Al2BP3 (space group Imm2, no. 44); PET-OMAD-S (machine-learned potential); volume: 17 Å³/atom
wurtzite BeO (space group P63mc), at 6 GPa; DFT-LDA; volume: 6 Å³/atom [experiment: BeO (P63mc) at ambient pressure: volume 6.90 Å³/atom (diffraction)]
w-AlN, under uniaxial strain of -1.2% in the [1-100] direction; r2SCAN meta-GGA; volume: 10 Å³/atom [experiment: unstrained AlN (P63mc): volume 10.43 Å³/atom (diffraction)]
Hf2ZrC2N (space group P-3m1); r2SCAN meta-GGA; volume: 12 Å³/atom